First-principles data

- LaPdP (P63/mmc): r²SCAN, at 300 K with vibrations V(300 K) from r2SCAN with phonon contributions 21.36 Å³ per atom
- CuGeAsTe (R3m, No. 160): r²SCAN+rVV10, at 300 K with vibrations V(300 K) from r2SCAN with phonon contributions 24.41 Å³ per atom
- PdBi (P63/mmc, No. 194): r²SCAN, at 300 K with vibrations V(300 K) from r2SCAN with phonon contributions 22.91 Å³ per atom [observed: volume = 22.04 Å³/atom (diffraction)]